Calculated properties

formula; space group; method; remark; result; measured
Li2NiCoF6; R3; HSE06 hybrid DFT; -; calculated minimum direct band gap 5.20 eV; -
RaIF; P4/nmm; r²SCAN+rVV10; -; "calculated minimum direct band gap 4.61 eV; calculated E_g^SOC 4.25 eV"; -
SrCd2Te2O7; C2; HSE06 hybrid DFT; -; calculated minimum direct band gap 4.16 eV; -
Na3VO4; Pmn21; HSE06 hybrid DFT; -; calculated minimum direct band gap 5.82 eV; -
rock-salt KBr; Fm-3m; rev-vdW-DF2; -; calculated minimum direct band gap 4.29 eV; band gap = 7.4 eV
Li2GaAlS4; I-4; HSE06 hybrid DFT; -; "calculated minimum direct band gap 4.59 eV; calculated E_g^SOC 4.58 eV; theoretical density 2.48 g/cm^3; energy above the lowest-energy combination of other phases 2 meV/atom"; -
Na3CuSe2; R-3c; HSE06 hybrid DFT; -; "calculated minimum direct band gap 3.58 eV; calculated E_g^SOC 2.87 eV"; -
C5H5N6NaO; P21/c; HSE06 hybrid DFT; -; "calculated minimum direct band gap 4.54 eV; calculated E_g^SOC 4.54 eV"; -
RbPuSn2Br8; P-1; HSE06 hybrid DFT; -; calculated minimum direct band gap 3.01 eV; -
TcMn3Po4; Pban; HSE06 hybrid DFT; -; calculated minimum direct band gap 1.09 eV; -
CsHoS2; P63/mmc; HSE06 hybrid DFT; 4f levels left out; calculated minimum direct band gap 3.78 eV; -
NaPb2VF8; P-1; HSE06 hybrid DFT; -; "calculated minimum direct band gap 3.71 eV; calculated E_g^SOC 3.64 eV"; -
Cu2Mg(PO4)2; P1; HSE06 hybrid DFT; -; calculated minimum direct band gap 3.98 eV; -
Ba2Ni3F10; C2/m; HSE06 hybrid DFT; -; calculated minimum direct band gap 6.18 eV; -
CsZn4P3; P4/mmm; r2SCAN meta-GGA; -; calculated minimum direct band gap 0.39 eV; -
EuAlH5; P212121; HSE06 hybrid DFT; -; calculated minimum direct band gap 2.30 eV; -
C9H22ClNO6; P-1; HSE06 hybrid DFT; -; "calculated minimum direct band gap 7.43 eV; calculated E_g^SOC 7.43 eV"; -
KInCl2F2; P4/mmm; HSE06 hybrid DFT; -; "calculated minimum direct band gap 5.04 eV; calculated E_g^SOC 4.77 eV"; -
Cr8O21; P-1; HSE06 hybrid DFT; -; calculated minimum direct band gap 2.69 eV; -
Li2Ta4O11; R-3c; r²SCANh; -; "calculated minimum direct band gap 5.00 eV; calculated E_g^SOC 4.70 eV; theoretical density 7.48 g/cm^3; energy above the lowest-energy combination of other phases 29 meV/atom"; -
Hf2Pd2AlSb; I-42d; r2SCAN meta-GGA; -; "calculated minimum direct band gap 0.58 eV; calculated E_g^SOC 0.56 eV"; -
normal spinel CoGa2O4; -; r²SCAN+U; -; calculated minimum direct band gap 2.94 eV; -
RbFeF4; P4/mmm; HSE06 hybrid DFT; -; calculated minimum direct band gap 4.93 eV; -
Ba3ScAl2O8; C2/m; HSE06 hybrid DFT; -; calculated minimum direct band gap 2.29 eV; -